Calculated properties

When tetragonal calcium disilicide [I4/mmm] is calculated with LDA, the volume is 21.9 Å³ per atom. As measured, CaSi2 (P-3m1) has a volume of 22.25 Å³/atom (diffraction). When hexagonal AlAuLu [P$\bar{6}$2m] is calculated with PBEsol, the volume is 19.4 Å³ per atom. When B1 rubidium hydride is calculated with PET-OMAD-S (machine-learned potential), the bulk modulus is 15 GPa. When RbH (Fm-3m) is measured, the bulk modulus is 10 GPa (powder, high-pressure X-ray diffraction). When fluorite-type niobium dihydride (-1.2% axial strain in the [001] direction) is calculated with PBEsol, the volume is 7.7 Å³ per atom. Experiment gives unstrained NbH2 (Fm-3m) a volume of 7.92 Å³/atom (diffraction).